C₈H₇N₃O₄ (P-1) was studied in r²SCAN+rVV10, where its bulk modulus divided by modulus of rigidity equals 2.36, its longitudinal sound velocity equals 4.19 km/s, its transverse elastic wave velocity vt equals 2.18 km/s, its average sound velocity equals 2.44 km/s, its characteristic Debye temperature Θ equals 346 K and its amorphous limit of the lattice thermal conductivity equals 1.1 W/m-K. xenotime-type holmium arsenate was studied in r²SCAN, where its bulk modulus divided by modulus of rigidity equals 2.32, its longitudinal sound velocity equals 5.98 km/s, its transverse elastic wave velocity vt equals 3.13 km/s, its average sound velocity equals 3.50 km/s, its characteristic Debye temperature Θ equals 445 K and its amorphous limit of the lattice thermal conductivity equals 1.2 W/m-K. Within r²SCAN, marcasite iron disulfide (Pnnm) is found to have a bulk modulus divided by modulus of rigidity of 1.14, a longitudinal sound velocity of 8.27 km/s, a transverse elastic wave velocity vt of 5.26 km/s, an average sound velocity of 5.78 km/s, a characteristic Debye temperature Θ of 723 K and an amorphous limit of the lattice thermal conductivity of 1.8 W/m-K. In the lab, FeS2 (Pa-3) shows a transverse speed of sound of 5.01 km/s (from the shear modulus and density) and a Debye temperature of 620 K (calorimetric). In the lab, FeS2 (pyrite, Pa-3) shows a longitudinal speed of sound of 8.1 km/s (isotropic polycrystalline average). Within r²SCAN, Co₂S₃ (cobalt(III) sulfide) (Pbcn) is found to have a bulk modulus divided by modulus of rigidity of 1.42, a longitudinal sound velocity of 7.40 km/s, a transverse elastic wave velocity vt of 4.46 km/s, an average sound velocity of 4.93 km/s, a characteristic Debye temperature Θ of 617 K and an amorphous limit of the lattice thermal conductivity of 1.6 W/m-K. Within r²SCAN, SnCoS (Pmn2₁) (remark: metallic, and in good metals electrons carry most of the heat) is found to have a bulk modulus divided by modulus of rigidity of 1.61, a longitudinal sound velocity of 5.53 km/s, a transverse elastic wave velocity vt of 3.22 km/s, an average sound velocity of 3.58 km/s, a characteristic Debye temperature Θ of 417 K and an amorphous limit of the lattice thermal conductivity of 1.0 W/m-K. PdNiCo₂N (P4/mmm) was studied in r²SCAN (remark: metallic, and in good metals electrons carry most of the heat), where its bulk modulus divided by modulus of rigidity equals 2.54, its longitudinal sound velocity equals 6.00 km/s, its transverse elastic wave velocity vt equals 3.05 km/s, its average sound velocity equals 3.42 km/s, its characteristic Debye temperature Θ equals 460 K and its amorphous limit of the lattice thermal conductivity equals 1.4 W/m-K. W₃NbS₈ (Pmm2) was studied in r²SCAN+rVV10 (remark: metallic, and in good metals electrons carry most of the heat), where its bulk modulus divided by modulus of rigidity equals 1.54, its longitudinal sound velocity equals 4.08 km/s, its transverse elastic wave velocity vt equals 2.41 km/s, its average sound velocity equals 2.67 km/s, its characteristic Debye temperature Θ equals 301 K and its amorphous limit of the lattice thermal conductivity equals 0.71 W/m-K. Within r²SCAN, Ca₈N₄S (F-43m) is found to have a bulk modulus divided by modulus of rigidity of 3.40, a longitudinal sound velocity of 5.71 km/s, a transverse elastic wave velocity vt of 2.63 km/s, an average sound velocity of 2.96 km/s, a characteristic Debye temperature Θ of 312 K and an amorphous limit of the lattice thermal conductivity of 0.77 W/m-K. Within r²SCAN, BaCu6P2 (P4/mmm) (remark: metallic, and in good metals electrons carry most of the heat) is found to have a bulk modulus divided by modulus of rigidity of 2.55, a longitudinal sound velocity of 4.36 km/s, a transverse elastic wave velocity vt of 2.21 km/s, an average sound velocity of 2.48 km/s, a characteristic Debye temperature Θ of 293 K and an amorphous limit of the lattice thermal conductivity of 0.77 W/m-K. Co₇Sc₃B₂ (R-3m) was studied in r²SCAN (remark: metallic, and in good metals electrons carry most of the heat), where its bulk modulus divided by modulus of rigidity equals 2.36, its longitudinal sound velocity equals 6.23 km/s, its transverse elastic wave velocity vt equals 3.25 km/s, its average sound velocity equals 3.63 km/s, its characteristic Debye temperature Θ equals 473 K and its amorphous limit of the lattice thermal conductivity equals 1.4 W/m-K. SrAg6In2 (P4/mmm) was studied in r²SCAN (remark: metallic, and in good metals electrons carry most of the heat), where its bulk modulus divided by modulus of rigidity equals 3.62, its longitudinal sound velocity equals 3.27 km/s, its transverse elastic wave velocity vt equals 1.47 km/s, its average sound velocity equals 1.66 km/s, its characteristic Debye temperature Θ equals 176 K and its amorphous limit of the lattice thermal conductivity equals 0.44 W/m-K. Within r²SCAN+rVV10, YO (P-3m1) is found to have a bulk modulus divided by modulus of rigidity of 2.18, a longitudinal sound velocity of 5.37 km/s, a transverse elastic wave velocity vt of 2.87 km/s, an average sound velocity of 3.20 km/s, a characteristic Debye temperature Θ of 359 K and an amorphous limit of the lattice thermal conductivity of 0.88 W/m-K. BaCaAl4 (P-3m1) was studied in r²SCAN (remark: metallic, and in good metals electrons carry most of the heat), where its bulk modulus divided by modulus of rigidity equals 1.47, its longitudinal sound velocity equals 5.31 km/s, its transverse elastic wave velocity vt equals 3.17 km/s, its average sound velocity equals 3.51 km/s, its characteristic Debye temperature Θ equals 365 K and its amorphous limit of the lattice thermal conductivity equals 0.79 W/m-K. Within r²SCAN, Al₂Au₃Mg₃ (P6₃/mcm) (remark: metallic, and in good metals electrons carry most of the heat) is found to have a bulk modulus divided by modulus of rigidity of 2.28, a longitudinal sound velocity of 4.20 km/s, a transverse elastic wave velocity vt of 2.21 km/s, an average sound velocity of 2.47 km/s, a characteristic Debye temperature Θ of 282 K and an amorphous limit of the lattice thermal conductivity of 0.70 W/m-K. Pt₄Fe (R-3m) was studied in r²SCAN (remark: metallic, and in good metals electrons carry most of the heat), where its bulk modulus divided by modulus of rigidity equals 3.37, its longitudinal sound velocity equals 4.29 km/s, its transverse elastic wave velocity vt equals 1.98 km/s, its average sound velocity equals 2.23 km/s, its characteristic Debye temperature Θ equals 270 K and its amorphous limit of the lattice thermal conductivity equals 0.76 W/m-K. Within r²SCAN, AlGa₂PdLa (I-4m2) (remark: metallic, and in good metals electrons carry most of the heat) is found to have a bulk modulus divided by modulus of rigidity of 2.33, a longitudinal sound velocity of 4.63 km/s, a transverse elastic wave velocity vt of 2.42 km/s, an average sound velocity of 2.71 km/s, a characteristic Debye temperature Θ of 299 K and an amorphous limit of the lattice thermal conductivity of 0.72 W/m-K.